We ran r²SCAN on OPYZn [R-3m] and found that its field gradient Vzz (Y) is -0.028 ×10²¹ V/m², its field gradient's asymmetry (Y) is 0.00, its field gradient Vzz (Zn) is 3.58 ×10²¹ V/m², its field gradient's asymmetry (Zn) is 0.00, its quadrupole coupling size (Zn) is 10.6 MHz and its highest NQR line (Zn) is 3.17 MHz.
When Ag8In [I4/mmm] is calculated with r²SCAN, the volume is 17.7 Å³ per atom.
We ran r2SCAN with spin–orbit coupling on CsF6Rb2Y [C2/m] and found that its valence spin splitting is 0.00 meV, its valence spin splitting coefficient α is 0.00 eV Å, its conduction spin splitting is 0.00 meV and its conduction spin splitting coefficient α is 0.00 eV Å.
When As2BaMgSr [Cmc21] (temperature: 300, mass of: Sr, mass: 40.1) is calculated with Boltzmann equation in r2SCAN+rVV10, with Sr's mass set to 40.1, the share of the lattice thermal conductivity that is tunnelling between modes at 300 K by the Boltzmann equation in r2SCAN, with one element's mass changed is 3.05 %, the share of the heat-carrying phonons' scattering that is by four-phonon collisions at 300 K by the Boltzmann equation in r2SCAN, with one element's mass changed is 5.1 %, the free path beyond which half of the heat is carried at 300 K by the Boltzmann equation in r2SCAN, with one element's mass changed is 30.5 nm, the lattice thermal conductivity along a at 300 K by the Boltzmann equation in r2SCAN, with one element's mass changed is 3.41 W/(m K), the lattice thermal conductivity along b at 300 K by the Boltzmann equation in r2SCAN, with one element's mass changed is 1.80 W/(m K) and the lattice thermal conductivity along c at 300 K by the Boltzmann equation in r2SCAN, with one element's mass changed is 2.41 W/(m K).
When Ge4P4Ru [P1] is calculated with r²SCAN, the mean electron mass is 0.30 electron masses.
We ran r2SCAN+U+rVV10 shifted to the HSE06 gap on TlMnICl2 [P21/m] and found that its refractive index at 589 nm (along b) is 2.07, its refractive index at 589 nm (at 6° from a) is 2.10 and its refractive index at 589 nm (nearly perpendicular to the ab plane) is 2.13.
When RbLiZnS2 [C2/c] is calculated with r²SCAN, the lowest optical phonon at the zone centre (negative if imaginary) is 40.53 cm⁻¹, the mean electronic relative permittivity is 4.011 and the long-wavelength refractive index (mean over directions) is 2.003.
We ran r²SCAN on amorphous ZTO (Sn:Zn = 55:45) (remark: a learned potential made the glass) and found that its static dielectric constant is 15.260.
As measured, BeTe (zinc blende (B3), F-43m) has a bulk modulus of 66.8 GPa (powder, 300 K). We ran r²SCAN on NiAs-type beryllium telluride [P63/mmc] and found that its bulk modulus is 69 GPa.
We ran r²SCAN on GeO4Si [Cmmm] and found that its lattice constant a is 6.047 Å, its lattice constant b is 6.112 Å, its lattice constant c is 2.776 Å, its density is 5.332 g/cm³ and its mean distance to the nearest neighbour is 1.804 Å.
When HfO2(110) (polar orthorhombic hafnia structure) covered by Hf(0001) is calculated with r2SCAN+rVV10, the spacing is 1.17 Å.
We ran r²SCAN on an Au3PdSn6(11-20) slab [P3m1] (t_film = 6.8 Å) and found that its mean distance to the nearest neighbour is 2.727 Å, its distance between the film's outermost nuclei is 5.108 Å and its shortest distance between two atoms is 2.618 Å.
We ran r²SCAN on Au4Cu3Zn2 [C2/m] and found that its interband ε2 (0.5 eV) is 67, its interband ε2 (0.75 eV) is 52, its interband ε2 (1 eV) is 42, its interband ε2 (1.25 eV) is 16, its interband ε2 (1.5 eV) is 7.5 and its interband ε2 (2 eV) is 3.4.
We ran r2SCAN+rVV10 on Cu2CdI3Br [Cm] and found that its hole mass (at 9° from [101]) is 0.90 m_e, its hole mass (along b) is 1.8 m_e and its hole mass (at 26° from c) is 2.4 m_e.
We ran r2SCAN with HSE06 band edges on antisite S on the Zn sublattice in Cd2S3Zn [Imm2] and found that its emission width at 300 K (electron capture at charge +1) is 0.44 eV.
We ran r2SCAN+rVV10 on C14H12N2NiO2 [P21/c] and found that its electrons per atom (filled shells, N 2p) is 3.8, its band centre from the valence band top (filled shells, N 2p) is -5.89 eV, its electrons per atom (filled shells, H 1s) is 0.6, its band centre from the valence band top (filled shells, H 1s) is -6.80 eV, its electrons per atom (filled shells, Ni 3d) is 8.4 and its band centre from the valence band top (filled shells, Ni 3d) is -1.38 eV.
When Bi2CsPbTl [I-4m2] is calculated with r2SCAN+rVV10, the states at Fermi level with spin-orbit coupling is 0.32 per eV per atom.
When MgAl2O4 (magnesium aluminium oxide) [Pnma] is calculated with r²SCAN, the electrons per atom (filled shells, Al 3p) is 0.7, the band centre from the valence band top (filled shells, Al 3p) is -3.78 eV, the electrons per atom (filled shells, O 2p) is 5.3 and the band centre from the valence band top (filled shells, O 2p) is -2.56 eV.
We ran HSE06 with spin–orbit coupling on Ba2S6ScTa [P21/c] and found that its undoped Seebeck coefficient (900 K) is -589 μV/K.
When Rb2Se (dirubidium selenide) [Fdd2] (at the lattice parameters of Cs2Se) is calculated with HSE06 (remark: without LO-TO splitting), the top optical phonon is 99 cm⁻¹.
We ran HSE06 with spin–orbit coupling on p-type conduction in sulvanite-type copper vanadium telluride [P-43m] and found that its Seebeck coefficient at 300 K (doping 1e+18 per cm³) is 447 μV/K, its Seebeck coefficient at 300 K (doping 1e+19 per cm³) is 254 μV/K, its Seebeck coefficient at 300 K (doping 1e+20 per cm³) is 101 μV/K and its Seebeck coefficient at 300 K (doping 1e+21 per cm³) is 37 μV/K.
When Cs3Sr2NpO6 [C2/m] is calculated with r2SCAN+U, the site moments (Np) is 1.88 μB.
When CeHf7O16 [P1] is calculated with r²SCAN, the electron Frohlich coupling is 24.2, the hole Frohlich coupling is 3.55, the hole polaron binding is 268 meV, the hole polaron mass is 5.9 m_e and the mean longitudinal polar phonon is 72 meV.
When CaCrF5 [C2/m] is calculated with DD-r2SCANH, the calculated widest gap near the Fermi level is 9.382 eV, the calculated gap between filled and empty levels is 9.382 eV and the largest spin moment on one atom is 2.890 μB.
When As4Hf2NiPd3Zr [Pm] is calculated with r2SCAN with spin–orbit coupling (remark: The undoped crystal's own electrons and holes change the coefficient by 10 μV/K or more up to 10²⁰ per cm³ at 300 K, up to 10²¹ at 600 K and up to 10²¹ at 900 K, and the second set's often at heavier doping and lower temperature too. Those values, of which some even have their sign reversed, hang on the overlap, and on giving electrons and holes the same relaxation time. r2SCAN can close a real gap. HSE06 gives these bands no gap), the undoped conductivity over relaxation time (best conducting, 300 K) is 26 ×10¹⁸ per Ω m s, the undoped conductivity over relaxation time (best conducting, 600 K) is 29 ×10¹⁸ per Ω m s, the undoped conductivity over relaxation time (best conducting, 900 K) is 33 ×10¹⁸ per Ω m s, the undoped conductivity over relaxation time (second, 300 K) is 20 ×10¹⁸ per Ω m s, the undoped conductivity over relaxation time (second, 600 K) is 23 ×10¹⁸ per Ω m s and the undoped conductivity over relaxation time (second, 900 K) is 25 ×10¹⁸ per Ω m s.
We ran r2SCAN shifted to the HSE06 gap on F8Rb2Zn3 [C2/m] and found that its onset of direct absorption at 1 per μm is 7.57 eV, its calculated onset above band gap is 1.02 eV, its onset of direct absorption at 10 per μm is 8.47 eV, its direct absorption at 589 nm is 0.00 per μm and its efficiency of an ideal solar cell 0.5 μm thick by direct absorption is 0.0 %.
We ran r²SCAN on LaAg2Sn2 [I4/mmm] and found that its density of states within about 0.2 eV of the Fermi level is 0.251 states/eV per atom.
We ran r²SCAN on NaGaCr2O8 [C2/m] (+3.6% biaxial strain in the (100) plane, other dimensions held) (remark: doubtful) and found that its hole mass (harmonic mean over directions) is 2.116 m_e.
We ran r2SCAN+DMFT at 600 K with a fixed double counting on Heusler alloy GeRu2Ti and found that its magnetic ions' share of the states at the poorer edge of the gap by DMFT, taken as 0 if there is no gap or a wide band sets it is 0.00 %.
We ran r2SCAN+U on monoclinic lithium manganese sulfate and found that its energy above hull is 0.0 meV/atom and its density is 2.75 g/cm³.
When AuGdLa2O6 [P-1] is calculated with r²SCAN, the electron mass (at 11° from the normal to the ac plane) is 1.3 m_e, the electron mass (at 9° from a) is 2.0 m_e and the electron mass (at 7° from the normal to the ab plane) is 6.9 m_e.
We ran r2SCAN and r2SCAN+rVV10 on Sr2MgBiSb [Cmc21] (remark: signs depend on the cell's orientation) and found that its Pockels coefficient (r23) is 1.38 pm/V, its Pockels coefficient (r42) is 0.79 pm/V, its Pockels coefficient (r51) is -0.58 pm/V, its Pockels coefficient (r33) is -0.56 pm/V and its Pockels coefficient (r13) is -0.04 pm/V.